Calculated properties

Compound & Space group & System & Theory & Calculated bandgap energy [eV] & measured \\
\hline
Na$_2$BaThTe$_4$ & P2/m & - & DFT-HSE06 & 1.85 & - \\
FrGaSeS & P$\bar{1}$ & - & DFT-HSE06 & 3.60 & - \\
Mg3CdSTe3 & R3m & on the lattice of Mg3ZnSTe3 & B3LYP & 2.92 & - \\
X2-scandium monosilicate & - & +0.75% biaxial strain in the (001) plane & DD-r2SCANH & 7.49 & - \\
orthorhombic ruthenium ditelluride & - & - & QSGW & 0.87 & RuTe2 (Pa-3): band gap 0.39 eV (single crystal, optical absorption) \\
Al$_2$S$_3$ (aluminium sulphide) & Cc & - & PBE0 & 4.75 & Al2S3 (α, P61): band gap 4.1 eV (300 K) \\
ScCoIr$_2$B$_2$ & Cccm & +1% biaxial strain in the (010) plane & DFT-HSE06 & 0.00 & - \\
Na$_2$BeF$_4$ (disodium tetrafluoroberyllate) & P2$_1$/c & - & DFT-HSE06 & 9.21 & - \\
ZnInSbTe & R3m & - & G0W0 with spin-orbit coupling & 0.87 & - \\
CdZnGeSe$_4$ & I$\bar{4}$ & - & DFT-HSE06 & 1.86 & - \\
RhSiTe & P2$_1$/c & - & DFT-HSE06 & 0.98 & - \\
K$_2$UO$_2$I$_4$ & C2/m & - & DFT-HSE06 & 2.57 & - \\
HfZrSn$_2$O$_6$ & P2$_1$/m & - & r2SCAN+rVV10 & 2.09 & - \\
LiK$_2$BiCl$_6$ & R3 & on the lattice of LiAg2BiCl6 & DFT-r2SCAN & 4.17 & - \\
ZrSnSi$_2$Se$_6$ & R3 & - & DFT-HSE06 & 1.65 & - \\
SrLaCuSe$_3$ & P2$_1$/m & - & DFT-HSE06 & 1.46 & - \\
La$_4$Pt$_2$Pd$_2$As$_3$P & Cm & Imm2 order & DFT-HSE06 & 0.00 & - \\
PtSnWS$_6$ & C2 & - & rev-vdW-DF2 & 0.41 & - \\
Y$_2$ZnPtO$_6$ & P2$_1$/c & - & DFT-r2SCAN & 2.25 & - \\
A15 V$_3$As & - & - & PBEsol+DMFT & 0.00 & band gap 0 eV (A15, a metal, no gap) \\
Cs$_2$SrV$_4$O$_{12}$ & P4/mmm & - & DFT-HSE06 & 4.23 & - \\
YbGd$_2$In$_3$ & P$\bar{3}$m1 & - & DFT-PBEsol & 0.00 & - \\
Be$_2$SnSiAs$_4$ & I$\bar{4}$ & - & DFT-r2SCAN & 0.95 & - \\
LiZnCl3 & Cmc21 & sheet, 2 layers & HSE03 & 5.85 & - \\